First-principles data

According to GLLB-SC, MgZnSe2 in P3m1 has a hole effective mass (harmonic mean over directions) of 0.422 mₑ.
At the PBE level, wurtzite boron nitride shows a hole effective mass (harmonic mean over directions) of 0.694 mₑ.
At the PBEsol level, the mercury zinc sulfide HgZnS2 in P3m1 shows a hole effective mass (harmonic mean over directions) of 0.187 mₑ, a Hill-averaged shear modulus GH of 22.11 GPa, an E_Hill of 59.71 GPa, an elastic constant C11 of 90.35 GPa and an elastic constant C12 of 50.60 GPa.
At the r²SCAN level, Sc2Al3B3N8 in Pm shows a hole effective mass (harmonic mean over directions) of 1.318 mₑ.
At the PBE level, zinc-blende gallium monoarsenide (6 GPa) shows a hole effective mass (harmonic mean over directions) of 0.100 mₑ. When GaAs (F-43m) at ambient pressure is measured, the hole mass is 0.5 m_e (averaged).
At the r²SCAN level, MgTe in F-43m shows a hole effective mass (harmonic mean over directions) of 0.461 mₑ.
According to MS2, 2H-zinc monoselenide has a hole effective mass (harmonic mean over directions) of 0.315 mₑ. As measured, ZnSe (phase not stated) has a hole mass of 0.6 m_e (300 K, zincblende and wurtzite not distinguished).
According to SCAN, orthorhombic BaBr2 in Pnma (remark: doubtful) has a hole effective mass (harmonic mean over directions) of 1.156 mₑ.
According to revPBE, HfSiC2 in P3m1 (ε_biax = +1.6% in the (0001) plane, all other strains zero) has a hole effective mass (harmonic mean over directions) of 1.639 mₑ, an E(ε) − E(0) of 7.286 meV per atom and a mean biaxial stress (tension positive) of 5.299 GPa.
According to rSCAN, Ga2AlPAs2 in I-4m2 has a hole effective mass (harmonic mean over directions) of 0.205 mₑ.
According to PBEsol, the Ti-Pd-Sn compound TiPdSn in F-43m (same cell size and shape as HfPdSn) has a hole effective mass (harmonic mean over directions) of 0.950 mₑ.
According to PBEsol, GdGaAl2O6 in Cm has a hole effective mass (harmonic mean over directions) of 1.881 mₑ and a largest on-site spin moment of 6.675 Bohr magnetons.
At the LDA level, CdGe2I6 in P-3m1 (strained +1.5% in shear between [11-20] and [1-100]) shows a hole effective mass (harmonic mean over directions) of 0.930 mₑ, an E(ε) − E(0) of 0.379 meV per atom and a stress in shear of 0.240 GPa.
At the SCAN level, the Hf-Ir-Ag-Sn compound Hf2IrAgSn2 in R3m (under uniaxial strain of +1.6% in the [1-100] direction) shows a hole effective mass (harmonic mean over directions) of 0.377 mₑ.
According to PBEsol, cristobalite-type boron orthophosphate (3 GPa) (remark: doubtful) has a hole effective mass (harmonic mean over directions) of 2.209 mₑ.
According to PBEsol, rock-salt sodium bromide in Fm-3m has a hole effective mass (harmonic mean over directions) of 0.948 mₑ, a Hill-averaged shear modulus GH of 12.51 GPa, an E_Hill of 31.60 GPa, an elastic constant C11 of 47.12 GPa, an elastic constant C12 of 9.74 GPa and an elastic constant C44 of 9.51 GPa. When it is measured, the shear modulus is 11.91 GPa (rock salt, 298 K, Hill average of single-crystal elastic constants, ultrasonic pulse), the Young's modulus is 29 GPa, the C11 is 39.7 GPa (NaCl type, single crystal, 298 K), the C12 is 10.01 GPa (300 K) and the C44 is 9.7 GPa (rock-salt, single crystal, 293 K).